{"formula": "MnSiFe2 (Fm-3m, 16 atoms per cell, X-ray diffraction)", "source": "measured", "cell volume": "182.2 Å³, or 11.39 Å³ per atom"}
{"formula": "Th2In (I4/mcm, 12 atoms per cell)", "source": "measured", "cell volume": "370.7 Å³, or 30.89 Å³ per atom"}